C₄H₄MnN₈O₂ [P2₁/c] / r2SCAN+rVV10 / C44 8.0 GPa / C55 7.9 GPa / C66 7.1 GPa / C15 5.4 GPa / C25 -6.2 GPa / C35 9.1 GPa
CoF₈Na₅ [Cmmm] / r2SCAN+U / hole effective mass along [001] 20 m0 / a-axis hole effective mass 26 m0
AlNi₃Y₂ [P6₃/mmc] / r²SCAN / main component Vzz of the EFG tensor at Y 2.72 ×10²¹ V/m² / asymmetry parameter η of the Y EFG tensor 0.00 / main component Vzz of the EFG tensor at Ni -0.91 ×10²¹ V/m² / asymmetry parameter η of the Ni EFG tensor 0.06 / absolute value of the nuclear quadrupole coupling constant of nickel 3.58 MHz / position of the highest-frequency peak in the nickel NQR spectrum 1.79 MHz
Co₄CuNi [P3m1] / PET-OMat-S (machine-learned potential) / C44 65.18 GPa / Poisson's ratio νH in the Hill approximation 0.297 / aggregate compressional wave velocity VP 5.600 km s⁻¹ / shear sound speed (polycrystalline) 3.008 km s⁻¹ / elastic Debye temperature θD 449.9 K
YB3O6 [Ibam], interstitial Y / r2SCAN with HSE06 band edges / number of unpaired electrons in the +3 charge state 0.00 / number of unpaired electrons in the +1 charge state 0.00 / number of unpaired electrons in the 0 charge state 1 / number of unpaired electrons in the -1 charge state 0.00 / number of unpaired electrons in the -2 charge state 1 / number of unpaired electrons in the -3 charge state 0.00
C₁₅H₁₀BF₂NO [P1̄] / r2SCAN+rVV10 / C24 0.6 GPa / C25 -0.7 GPa / C26 -4.0 GPa / C34 1.7 GPa / C35 -7.6 GPa / C36 -0.9 GPa
Sr3Cu2Sc2O5S2 [I4/mmm] / LAK / volume per atom 16 Å³/atom [lab value: volume = 15.42 Å³/atom (diffraction)]
BeCu₂SiTe₄ [I4̄2m], Be antisite on the Si site / r2SCAN+rVV10 with HSE06 band edges (remark: further charges may be stable) / (-/2-) double acceptor level above the valence band 0.14 eV / (-/2-) double acceptor level below the conduction band 0.67 eV
Mg₂Pt₅Sb [Pbam] / r²SCAN / Pt 5d partial density of states at the Fermi level per eV per Pt atom 0.38 / Sb 5s partial density of states at the Fermi level per eV per Sb atom 0.14 / Sb 5p partial density of states at the Fermi level per eV per Sb atom 0.32
C₁₀H₅BrO₃ [P1̄] / r2SCAN+rVV10 / conduction-band effective mass 4.40 m0
CaO₈PtV₂ [P3̄m1] / r2SCAN shifted to the HSE06 gap / n⊥c (λ = 589 nm) 2.27 / refractive index nc at 589 nm 2.24
SSn₂Ti₆ [P6̄2m] / r²SCAN / density of states at the Fermi energy 0.76 per eV per atom
CuO₄P [Pnma] / HSE / calculated Eg (direct) 1.35 eV / calculated band gap with SOC 1.35 eV / calculated min. direct gap (incl. SOC) 1.35 eV
CrLi₂O₄V [P2/m] / r2SCAN+U / formation energy per atom -2.4 eV/atom
La3Ir3Zn2 [Cmcm] / r²SCAN / interband ε2 averaged over 800–2500 nm 42
Ga₄RuY [P2₁/m] / r²SCAN / free-carrier plasma energy without interband screening 3.56 eV / lowest bare plasma energy over all polarisations 2.97 eV / energy of the lowest plasmon mode 14.92 eV / −ε1/ε2 at 633 nm 0.00 / solar absorptance αs (opaque) 39 % / luminous transmittance T_lum for a 10 nm thin film 19 %
TiAlGe [Cmcm] / r²SCAN / interband ε2 averaged over 800–2500 nm 24
Ru3Rh3Pt [P63/m] / r²SCAN / Ru 4d partial density of states at the Fermi level per eV per Ru atom 1.29 / Rh 4d partial density of states at the Fermi level per eV per Rh atom 1.19 / Pt 5d partial density of states at the Fermi level per eV per Pt atom 0.78
Sr₄CmTi₅O₁₅ [C2/m] / r2SCAN+U / density of states at the Fermi energy 0.14 per eV per atom
P3̄m1 Co₂AlSi₂(011̄1)/Fd3̄m ZrW₂(100) interface / r2SCAN+rVV10 / work per unit area to separate the interface into two free surfaces 4.67 J/m² / shortest interfacial contact distance 2.39 Å / Φ(film) − Φ(substrate) 0.51 eV
P-3m1 CaMg2Sb2(10-11) on C2/m Ca3V2O8(100) / r2SCAN+rVV10 / work per unit area to separate the interface into two free surfaces 0.868 J/m² / shortest interfacial contact distance 1.99 Å / interface dipole 0.612 eV
Au₅MnSb [P4/mmm] / PBEsol+DMFT / largest paramagnetic-state d-shell local moment at long times 3.980 Bohr magnetons / largest instantaneous d-shell magnetic moment 4.056 Bohr magnetons
C₄Ti₂V₃ [C2/m] / r²SCAN / Ti 3d partial density of states at the Fermi level per eV per Ti atom 0.58 / V 3d partial density of states at the Fermi level per eV per V atom 0.73 / C 2p partial density of states at the Fermi level per eV per C atom 0.086
B₃BaCsO₆ [P321] / r²SCAN / density-of-states mass of conduction electrons 0.57 m0 / Nc at 300 K 1.1e+19 cm^-3 / E_CB2 − E_CB1 0.69 eV / hole effective mass 2.2 m0 / hole DOS effective mass 2.5 m0 / hole effective density of states (Nv) at 300 K 1e+20 cm^-3